r²SCAN run on barium gallium protactinium oxide (BaGaPaO5) [C2/c, no. 15] finished: volume = 16.6 Å3/atom
HSE06 run on LaSbO2Te [I4mm] finished: volume = 20.1 Å3/atom
MACE-MPA-0 (machine-learned potential) run on bismuth tantalum oxide (BiTaO4) [I41/amd, no. 141] finished: volume = 16.1 Å3/atom; vs experimental value: BiTaO4 (Pnna): volume 13.72 Å³/atom (diffraction)
HSEsol run on Pt-Ag compound PtAg3 [Pm-3m, no. 221], +2% uniaxial strain parallel to [111] finished: volume = 16.3 Å3/atom
HSE06 run on KRbCl2F12 [R-3, no. 148], -2% (11-20) biaxial strain finished: volume = 15.2 Å3/atom
r²SCAN run on Ba2Pd4Si3 [Cmce] finished: volume = 20.1 Å3/atom
PBEsol run on Al3P2As [C222, no. 21], external pressure of 3 GPa finished: volume = 20.5 Å3/atom
PBEsol+U run on magnesium cadmium zinc telluride (Mg2CdZnTe4) [P-42m, no. 111] finished: volume = 32.2 Å3/atom